Computed values

a learned potential, quasi-harmonic to first order, on a structure that the potential relaxed and DFT didn't gives MnNi₃O₄ in Cmmm, no. 65 a direction-averaged linear CTE at 300 K (MLIP) of 10.1 10⁻⁶/K, a linear thermal expansivity α averaged over 300–1000 K with a machine-learned force field of 11.7 10⁻⁶/K, an average Grüneisen parameter at 300 K from a machine-learning potential of 1.65, a constant-volume temperature derivative of pressure at 300 K from a machine-learned force field of 5.91 MPa/K, a linear thermal expansion coefficient along the a axis at 300 K from a machine-learning potential of 9.6 10⁻⁶/K and a b-axis CTE at 300 K (ML potential) of 10.4 10⁻⁶/K. PET-OMat, quasi-harmonic to first order, on a structure that the potential relaxed and DFT didn't predicts that Mn₃Zn₂O₅ in Cm, no. 8 has a direction-averaged linear CTE at 300 K (MLIP) of 4.5 10⁻⁶/K, a linear thermal expansivity α averaged over 300–1000 K with a machine-learned force field of 6.0 10⁻⁶/K, an average Grüneisen parameter at 300 K from a machine-learning potential of 0.57, a constant-volume temperature derivative of pressure at 300 K from a machine-learned force field of 1.46 MPa/K, a linear thermal expansion coefficient along the a axis at 300 K from a machine-learning potential of 7.3 10⁻⁶/K and a b-axis CTE at 300 K (ML potential) of 7.3 10⁻⁶/K. Measurements on Mn0.6Zn0.4O (alloy, Fm-3m) find a linear thermal expansion coefficient of 10.5 10⁻⁶/K (298 K, synchrotron powder XRD).